DFT results

Ti3Cu4 (I4/mmm) (-2.4% biaxial strain in the (001) plane) was studied in PBEsol, where its density of states within about 0.2 eV of the Fermi level equals 0.522 states/eV per atom, its spin polarisation near the Fermi level equals -1.20 %, its largest spin moment on one atom equals 0.262 μB and its energy relative to the unstrained cell equals 11.27 meV/atom. As measured, unstrained Ti3Cu4 (I4/mmm) has an ordered moment of 0.17 μB (single crystal, for Ti, 5 K, single-crystal neutron diffraction). Within r²SCAN+D3, CsCl-type HoRh is found to have a formation energy of -0.98 eV per atom. In experiments on HoRh (Pm-3m), the formation enthalpy is -174 kJ/mol, or -0.904 eV/atom (298 K, high temperature calorimetry). tetragonal Cu2 Fe1 Pt1 (#119) was studied in r²SCAN, where its bulk modulus equals 189 GPa. Within r²SCAN, hexagonal Ga3 Hf3 Pd2 Pt1 (#174) is found to have a calculated band gap with spin-orbit coupling of 0.00 eV. rhombohedral Fr1 Pt2 Se3 (#166) was studied in r²SCAN+rVV10, where its volume equals 28.6 Å³ per atom. The (001) face of orthorhombic Pd1 Sc1 Zn1 (#63) (Zn-terminated, with ScPd beneath) was studied in r²SCAN, where its work function equals 4.20 eV. Within r²SCAN, orthorhombic F1 O5 Pb1 Se1 V1 (#61) is found to have a volume of 14.5 Å³ per atom. Measurements on it find a volume of 14.46 Å³/atom (293 K, diffraction). Within r²SCAN+rVV10, triclinic C17H10FN3O2 (#2) is found to have a formation energy of -0.10 eV per atom. Within DD-RSH-CAM, Fe at the Nd position in matlockite-type NdOCl (remark: further charges may be stable; 4f levels left out) is found to have a transition level above valence band (+1/-1) of 2.31 eV and a transition level below conduction band (+1/-1) of 4.93 eV. tetragonal Ni1 Pt1 Sc2 (#123) was studied in r²SCAN, where its reflectance (450 nm) equals 29 %, its reflectance (550 nm) equals 39 %, its reflectance (633 nm) equals 47 % and its reflectance (650 nm) equals 49 %. orthorhombic Ag2 Hg1 S2 Sn1 Te2 (#42) was studied in r²SCAN + SOC (remark: The undoped crystal's own electrons and holes change the coefficient by 10 μV/K or more up to 10¹⁹ per cm³ at 300 K, up to 10²⁰ at 600 K and up to 10²⁰ at 900 K, and the second set's often at heavier doping and lower temperature too. Those values, of which some even have their sign reversed, hang on the overlap, and on giving electrons and holes the same relaxation time. r2SCAN can close a real gap. HSE06 gives these bands a gap of 0.29 eV), where its undoped carriers of each sign (300 K) equals 3.8e+18 per cm³, its undoped carriers of each sign (600 K) equals 1.5e+19 per cm³ and its undoped carriers of each sign (900 K) equals 3.9e+19 per cm³. Within r²SCAN, rhombohedral Ga3 Hf1 Zn3 (#166) (remark: metallic, and in good metals electrons carry most of the heat) is found to have an electronic thermal conductivity by Wiedemann Franz at 300 K of 35 W/(m K), a bulk over shear modulus of 1.71, a longitudinal sound speed of 4.48 km/s, a transverse sound speed of 2.57 km/s, a mean sound speed of 2.85 km/s, a Debye temperature of 326 K and a minimum lattice thermal conductivity of 0.79 W/(m K). monoclinic F7 Ge1 In1 (#4) was studied in HSE06, where its calculated least direct gap equals 5.75 eV and its calculated band gap with spin-orbit coupling equals 5.75 eV. orthorhombic Mg1 Ru6 Ta5 (#71) was studied in r²SCAN, where its log moment slope with log volume equals 19.5 and its hydrostatic bulk modulus equals 241 GPa. tetragonal O8 Sr3 Ta2 (#88) was studied in r²SCAN, where its formation energy equals -3.24 eV per atom. rhombohedral Cl8 Mn1 Na3 Tl3 (#166) was studied in r²SCAN+U+rVV10, where its mean Bader basin volume (Na) equals 9.2 Å³, its mean Bader basin volume (Tl) equals 31.1 Å³, its mean Bader basin volume (Mn) equals 11.6 Å³ and its mean Bader basin volume (Cl) equals 32.3 Å³.